{"compound": "cubic Mo3Al2C (molybdenum aluminum carbide)", "space_group": "No. 213", "experiment": "Sommerfeld coefficient 18.66 mJ/(mol K²) (above 5.5 K, by relaxation calorimetry, on a polycrystal)", "method": "PBEsol+DMFT", "electronic heat capacity coefficient γ [mJ/(mol K²)]": 7.998}
{"compound": "tetragonal BaCo2Ga2 intermetallic", "space_group": "No. 139", "method": "PBEsol+DMFT", "electronic heat capacity coefficient γ [mJ/(mol K²)]": 5.460}
{"compound": "hexagonal LuTiAl6 intermetallic", "space_group": "No. 187", "method": "PBEsol+DMFT", "electronic heat capacity coefficient γ [mJ/(mol K²)]": 12.064}
{"compound": "tetragonal V2Si (vanadium silicide)", "space_group": "No. 140", "method": "PBEsol+DMFT", "electronic heat capacity coefficient γ [mJ/(mol K²)]": 10.113}
{"compound": "cubic V3Se (vanadium selenide)", "space_group": "No. 223", "system": "lattice parameters set to Nb3Se values", "method": "PBEsol+DMFT", "electronic heat capacity coefficient γ [mJ/(mol K²)]": 15.692}
{"compound": "CoFe3N4", "space_group": "Pc", "method": "PBEsol+DMFT", "electronic heat capacity coefficient γ [mJ/(mol K²)]": 13.728}
{"compound": "RhPt3Pd2", "space_group": "P4/mmm", "method": "PBEsol+DMFT", "electronic heat capacity coefficient γ [mJ/(mol K²)]": 27.210}
{"compound": "TiV2Mo", "space_group": "F-43m", "system": "(110) surface, 4.3 Å film", "method": "PBEsol+DMFT", "electronic heat capacity coefficient γ [mJ/(mol K²)]": 24.592}